DFT results

We ran r²SCAN on CrUS3 in No. 62 and found that its volume is 19.8 Å³ per atom. In experiments on CrUS3 (Pnma), the volume is 19.32 Å³/atom (diffraction).

When Ba2Se3 in No. 109 is calculated with PBEsol, the volume is 30.6 Å³ per atom.